Calculated properties

## Heusler Co2FeSi, +1.5% [111] uniaxial strain
DFT (PBEsol) results
mean density of states in a window of roughly ±0.2 eV centred on EF: 1.249 states/eV per atom
average Fermi velocity: 2.058 10⁵ m/s
spin polarisation of the electronic states near the Fermi level: -70.53 %
largest atomic spin magnetic moment: 2.680 μ_B
MAE (positive for easy axis): 0.018 meV per atom
MAE per unit volume (positive for easy-axis anisotropy): 0.269 MJ/m³
measured: unstrained Co2FeSi (L2_1 full Heusler, Fm-3m): ordered moment = 2.6 μB (for Fe, 300 K, XMCD at L2)

## intermetallic W5Mo4, (100) film, ca. 9 Å thick, outermost tungsten exchanged for ruthenium
DFT (r2SCAN) results
mean density of states in a window of roughly ±0.2 eV centred on EF: 0.734 states/eV per atom

## Ge2Si2C in #44, pressurized to 4 GPa
DFT (r2SCAN) results
mean density of states in a window of roughly ±0.2 eV centred on EF: 0.069 states/eV per atom

## In3GaSb4 in P4/mmm
hybrid DFT (HSE06) results
remark: doubtful
mean density of states in a window of roughly ±0.2 eV centred on EF: 0.551 states/eV per atom

## intermetallic BaIr2Pd in #160
r2SCAN+rVV10 results
mean density of states in a window of roughly ±0.2 eV centred on EF: 1.004 states/eV per atom
average Fermi velocity: 2.470 10⁵ m/s

## intermetallic W3Mo2 in #69, -0.75% [001] uniaxial strain
DFT (r2SCAN) results
mean density of states in a window of roughly ±0.2 eV centred on EF: 0.463 states/eV per atom
σ_uniaxial (tensile > 0): -2.783 GPa

## titanium vanadium molybdenum nitride (Ti2VMoN2) in #44, -2% [001] uniaxial strain
DFT (PBEsol) results
mean density of states in a window of roughly ±0.2 eV centred on EF: 0.751 states/eV per atom
E_strained − E_unstrained: 3.043 meV per atom
σ_uniaxial (tensile > 0): -4.085 GPa

## intermetallic Sc4AgZn5 in #123, (110) surface plane, 4.6-Å-thick slab
DFT (r2SCAN) results
mean density of states in a window of roughly ±0.2 eV centred on EF: 0.970 states/eV per atom